Computed values

Crystal & Space group & System & Functional & Atomic volume [Å3/atom] & observed \\
\hline
HfCs2Te2Se & No. 36 & - & r2SCAN meta-GGA & 44 & - \\
w-AlN & - & biaxial ε∥ = +2.4%, (0001) plane & rev-vdW-DF2 & 11 & unstrained AlN (P63mc): volume 10.43 Å³/atom (diffraction) \\
CdOsCs2H6 & No. 225 & - & r2SCAN meta-GGA & 19 & - \\
PtP2O7 & No. 14 & - & r2SCAN meta-GGA & 12 & volume 12.11 Å³/atom (diffraction) \\
AuCsSe & No. 63 & - & r2SCAN meta-GGA & 37 & volume 35.34 Å³/atom (diffraction) \\
CsCl-type InRh & No. 221 & - & DFT-LDA & 16 & volume 16.32 Å³/atom (diffraction) \\
hexagonal ReB2 & - & - & DFT (PBEsol) & 9 & volume 9.08 Å³/atom (diffraction) \\
MoSm2SiO8 & No. 119 & - & r2SCAN meta-GGA & 14 & - \\
Dy4Rh7Sn6 & Im-3m & - & r2SCAN meta-GGA & 20 & - \\
SnPtYK & No. 216 & - & r2SCAN meta-GGA & 22 & - \\
cubic AlP & - & uniaxial strain ε = +2% along [111] & RPBE & 21 & - \\
antifluorite Rb2Se & No. 225 & biaxial ε∥ = +2.4%, (001) plane & DFT (PBEsol) & 43 & unstrained Rb2Se (Fm-3m): volume 42.97 Å³/atom (diffraction) \\
α-Ta2C & No. 164 & biaxial ε∥ = -1.2%, (0001) plane & r2SCAN meta-GGA & 14 & unstrained Ta2C (P-3m1): volume 13.77 Å³/atom (293 K, diffraction) \\
KCr5Se8 & C2/m & - & r2SCAN meta-GGA & 22 & - \\
Li2Sn & P63/mmc & - & DFT (PBE) & 19 & - \\
B1 PbSe & - & - & SCAN & 29 & volume 28.67 Å³/atom (298 K, diffraction) \\